We ran r²SCAN on Pd6AgZn (space group C2/m, No. 12) and found that its interband ε_2 averaged over 800–2500 nm is 45.
We ran HSE06+D3 on potassium tetrabromoindate (space group Pnna, No. 52) and found that its V/N is 34.0 Å³/atom. When it is measured, the volume is 35.49 Å³/atom (diffraction).
We ran GGA-PBEsol on La3NbO7 (space group Cmcm) (+2.4% uniaxial strain along [010]) and found that its strain energy is 3.231 meV atom⁻¹ and its σ (uniaxial, tension positive) is 3.110 GPa.
When EuCdSn (space group P6_3mc, No. 186) is calculated with r²SCAN, the modulus of elasticity in shear is 33.4 GPa, the tensile modulus is 80.9 GPa, the Poisson's coefficient ν is 0.21, the density is 7.67 g/cm3, the hydrostatic bulk modulus is 44.4 GPa and the universal elastic anisotropy index is 0.35.
We ran r2SCAN+rVV10 on TlAuUSe3 (space group Cmcm, No. 63) and found that its electron effective mass m_e* along the c direction is 1.0 m_0, its a-axis electron effective mass is 2.6 m_0 and its b-axis electron effective mass is 4.3 m_0.
When free carriers (electrons) in titanium(IV) oxide-II is calculated with HSE06 with spin–orbit coupling, the thermopower at 600 K for a doping level of 1e+18 cm⁻³ is -854 μV/K, the thermopower at 600 K for a doping level of 1e+19 cm⁻³ is -655 μV/K, the thermopower at 600 K for a doping level of 1e+20 cm⁻³ is -457 μV/K and the thermopower at 600 K for a doping level of 1e+21 cm⁻³ is -263 μV/K.
When HfZr2GeO8 (space group P2/m, No. 10) is calculated with HSE, the calculated electronic band gap is 4.05 eV.
We ran r²SCAN on the SrAgSeF (102) surface (space group P4/nmm, No. 129) (top layer AgF, then Se) and found that its γ_surf is 0.51 J/m².
We ran r2SCAN-L on Ca2HgPb (space group Fm-3m, No. 225) (with the lattice vectors of Ca2HgGe) and found that its DOS near E_F (about ±0.2 eV) is 0.193 states/eV per atom and its mean Fermi speed is 4.701 10⁵ m/s.
We ran r²SCAN on BaGa2Al2 (space group P4/nmm, No. 129) and found that its bare intraband plasma frequency ħω_p is 4.00 eV, its lowest unscreened intraband plasma energy over electric-field directions is 1.85 eV, its lowest plasmon energy is 12.04 eV, its solar energy absorption of an opaque layer is 40 %, its visible transmittance T_vis at a film thickness of 10 nm is 14 % and its bandwidth of hyperbolic dispersion is 0.00 eV.
We ran r²SCAN on Hf3ZrZn8 (space group P3m1, No. 156) and found that its slope of ln(magnetic moment) vs. ln(volume) is 0.34 and its hydrostatic bulk modulus is 120 GPa.
We ran r2SCAN+U+rVV10 on Fe2Cl3F (space group C2/m, No. 12) and found that its in-plane conduction-band effective mass is 42 m_0, its electron effective mass m_n* (density of states) is 19 m_0, its N_C (300 K) is 2.1e+21 per cm³, its energy separation to the next conduction band of the same spin is 0.00 eV, its hole effective mass m_h* is 27 m_0 and its in-plane hole mass is 19 m_0.
We ran r²SCAN on Nb14WPt (space group Cmmm) and found that its electronic DOS at the Fermi energy is 0.90 per eV per atom.
We ran r2SCAN+U+rVV10 on NaCu2HgCl6 (space group C2/c, No. 15) and found that its local magnetic moment on Cu is 0.33 μ_B.
We ran r2SCAN+U on MnV2O5 (space group C2/c) and found that its calculated minimum vertical gap between the valence and conduction bands is 1.36 eV.
When Co4Au (space group I4/m) (spins ferromagnetic) is calculated with LDA, the V/N is 11.4 Å³/atom.